{"formula": "trirutile Ta2VO6", "case": "-1% (100) biaxial strain", "xc": "r2SCAN", "remark": "not the ground state", "maximum site-projected spin moment [Bohr magnetons]": 2.430, "total energy per atom referenced to zero strain [meV per atom]": 2.015, "avg. in-plane stress (+ = tension) [GPa]": -2.639}
{"formula": "Sc3TiO", "sg": "Pm-3m", "case": "using the Sc3SnO cell parameters", "xc": "SCAN", "remark": "doubtful: differences from other cells or methods may come from unequal k-meshes, smearings or other settings", "maximum site-projected spin moment [Bohr magnetons]": 1.409}
{"formula": "CrGaBr2F", "sg": "P4/mmm", "case": "spins antiparallel between neighbouring (001) planes", "xc": "HSE06", "maximum site-projected spin moment [Bohr magnetons]": 3.674}
{"formula": "MnNiF6", "sg": "R-3", "xc": "LDA+U", "maximum site-projected spin moment [Bohr magnetons]": 2.903}
{"formula": "rutile germanium(IV) oxide", "sg": "P42/mnm", "case": "Rh-for-Ge substitution, 1 of 8 replaced", "xc": "TASK", "remark": "doubtful: differences from other cells or methods may come from unequal k-meshes, smearings or other settings", "maximum site-projected spin moment [Bohr magnetons]": 0.651}
{"formula": "FeNi2Te4", "sg": "C2/m", "case": "+1% (100) biaxial strain", "xc": "HSE06", "remark": "doubtful", "maximum site-projected spin moment [Bohr magnetons]": 2.855}
{"formula": "LiH2SeI", "sg": "Pmma", "case": "As-for-Se substitution, 1 of 8 replaced", "xc": "HSE06", "remark": "doubtful: the result may have an error that comes from the set-up or the analysis", "maximum site-projected spin moment [Bohr magnetons]": 0.107}
{"formula": "Ba2SrO3", "sg": "Fddd", "case": "N-for-O substitution (site 1 of 2), 1 of 12 replaced", "xc": "PBEsol+SOC", "remark": "doubtful: differences from other cells or methods may come from unequal k-meshes, smearings or other settings", "maximum site-projected spin moment [Bohr magnetons]": 0.531}
{"formula": "LiAgMn2Zr2S8", "sg": "Imm2", "xc": "LDA", "remark": "not the ground state", "maximum site-projected spin moment [Bohr magnetons]": 3.713}
{"formula": "FeS6F2", "sg": "P-1", "case": "spins antiparallel between neighbouring (100) planes", "xc": "HSE06", "maximum site-projected spin moment [Bohr magnetons]": 3.664}
{"formula": "CrSiO3", "sg": "Pmma", "case": "spins 120° spiral", "xc": "rev-vdW-DF2", "maximum site-projected spin moment [Bohr magnetons]": 3.517, "total energy with respect to the solution started from parallel spins [meV per Cr atom]": -88.65}
{"formula": "Co3Zn4", "sg": "R-3m", "xc": "PBEsol+SOC", "maximum site-projected spin moment [Bohr magnetons]": 1.680, "largest magnitude of the atomic orbital moment μL [Bohr magnetons]": 0.093}
{"formula": "α-nickel(II) molybdate", "case": "+0.8% (100) biaxial strain", "observed": "unstrained NiMoO4 (C2/m): ordered moment = 1.45 μB (for Ni, 1.5 K, neutron powder diffraction)", "xc": "r2SCAN", "maximum site-projected spin moment [Bohr magnetons]": 1.661, "total energy per atom referenced to zero strain [meV per atom]": 1.087, "avg. in-plane stress (+ = tension) [GPa]": 1.778}
{"formula": "CaMn2O5", "sg": "Pmmn", "case": "+2% uniaxial strain along [001]", "xc": "r2SCAN", "maximum site-projected spin moment [Bohr magnetons]": 2.680, "total energy per atom referenced to zero strain [meV per atom]": 0.848, "uniaxial stress (+ tensile, − compressive) [GPa]": 0.883}
{"formula": "Ag2TiInO4", "sg": "C2/m", "xc": "HISS", "remark": "not the ground state", "maximum site-projected spin moment [Bohr magnetons]": 0.789}
{"formula": "TaMnCo2", "sg": "P4/mmm", "case": "spins parallel", "xc": "r2SCAN", "maximum site-projected spin moment [Bohr magnetons]": 3.134}